Computed values

Crystal, Symmetry, Theory, Result, experiment
TlOBr, R-3m, HSE06 hybrid DFT, calculated lowest direct bandgap 1.24 eV, -
tetragonal TiCs₄Te₄, "P4₂/nmc, #137", DFT (PBE), calculated lowest direct bandgap 1.68 eV, -
monoclinic SbAsTe₂I₂, "Cm, #8", HSE06 hybrid DFT, calculated lowest direct bandgap 1.48 eV, -
chalcopyrite GaLiSe₂, -, HSE06 hybrid DFT, calculated lowest direct bandgap 3.18 eV, "band gap = 3.4 eV (powder, optical band gap)"
K2PdS2, Immm, HSE06 hybrid DFT, calculated lowest direct bandgap 2.81 eV; calculated density 3.39 g cm⁻³; decomposition energy ΔEd (compound minus competing phases) -59 meV/atom, -
rhombohedral GaKS₂, "R-3m, #166", HSE06 hybrid DFT, calculated lowest direct bandgap 2.90 eV, -
rhombohedral TlK₂SbI₆, "R3, #146", r2SCAN meta-GGA, calculated lowest direct bandgap 1.82 eV, -
orthorhombic GaPdCsSe₃, "Cmcm, #63", r²SCAN+rVV10, calculated lowest direct bandgap 1.07 eV, -